Calculated properties

Crystal & Symmetry & System & Functional & Remark & Computed band gap [eV] & experiment \\
\hline
RbK2Ta(O2)4 & I-42m & - & HSE & - & 5.46 & - \\
Ga2ZnW & I-4m2, tetragonal & - & GGA-PBEsol & - & 0.00 & - \\
SnGeS4 & I-4 & 1 + 1 superlattice & r²SCAN & - & 2.61 & - \\
Mg5Ba3Ge4 & P-43m, cubic & - & r²SCAN & - & 0.00 & - \\
TlAmTe2 & R-3m & - & HSE & - & 0.34 & - \\
SeF4 & P2_1, monoclinic & at 2 GPa & SCAN0 & - & 6.80 & - \\
PtZrS4 & P-1, triclinic & - & HSE06+D3 & - & 2.05 & - \\
ZrSSe & P6_3mc, hexagonal & on the lattice of SnSSe & rev-vdW-DF2 & - & 0.71 & unstrained ZrSSe (alloy, P-3m1): band gap = 1.32 eV (optical absorption) \\
Al3Co3NbTa & P4mm, tetragonal & +2% biaxial strain in the (001) plane & GGA-PBEsol & - & 0.00 & - \\
C10H17BN4O5 & P2_1, monoclinic & - & HSE & - & 4.69 & - \\
BaSrPrNbO6 & P-1 & - & HSE & 4f levels left out & 4.68 & - \\
PtNb2Se6 & C2/m, monoclinic & - & HSE & - & 0.00 & - \\
L12 Al3Sc & Pm-3m, cubic & - & HSE & - & 0.00 & - \\
Ti3Al2O5 & P-1, triclinic & - & r²SCAN+U & - & 0.00 & - \\
CuNaC2 & P4/mmm, tetragonal & +1% uniaxial strain along [100] & DD-r²SCANH & - & 2.59 & - \\
K2Sc2Bi2O & I4/mmm & - & HSE & - & 0.22 & - \\
Ag3BaF6 & Cmmm, orthorhombic & - & HSE & - & 1.42 & - \\
NdLiGeO4 & Pbcn, orthorhombic & - & HSE & 4f levels left out & 6.10 & - \\
MgCN2 & P6_3/mmc, hexagonal & - & GW (G0W0 from r²SCAN) & - & 6.63 & - \\
C8H14CuN4O6 & P21 & - & HSE & - & 4.17 & - \\
MgScIn6 & P4/mmm & - & r²SCAN & - & 0.00 & - \\
AuRuF6 & C2/m & - & r²SCAN+rVV10 & - & 0.51 & - \\
Al5In2P5Sb2 & R3m, rhombohedral & +3% uniaxial strain along [11-20], other dimensions held & HSE & - & 0.85 & - \\
Pu2ThCeP4 & P2/m, monoclinic & - & HSE & - & 0.00 & - \\
Zr4CN & Cmmm, orthorhombic & - & GGA-PBEsol & - & 0.00 & - \\
ReThRbN4 & P2_1/m, monoclinic & - & HSE & - & 3.42 & - \\
C6H21BN3P & Cc, monoclinic & - & HSE & - & 6.17 & - \\
HfCeSbO6 & P-31c, trigonal & - & HSE & - & 3.41 & - \\
C18H16CdN14O2 & P-1 & - & HSE & - & 4.30 & - \\
IrCu2Na3O6 & C2/m, monoclinic & - & HSE & - & 0.41 & - \\
SbS8Cl3 & P-1, triclinic & - & HSE & - & 3.51 & - \\
VDyO4 & I4_1/amd, tetragonal & - & LAK & 4f levels left out & 3.39 & optical gap = 3.72 eV (roughly, at an unstated temperature, by diffuse reflectance, on a polycrystal) \\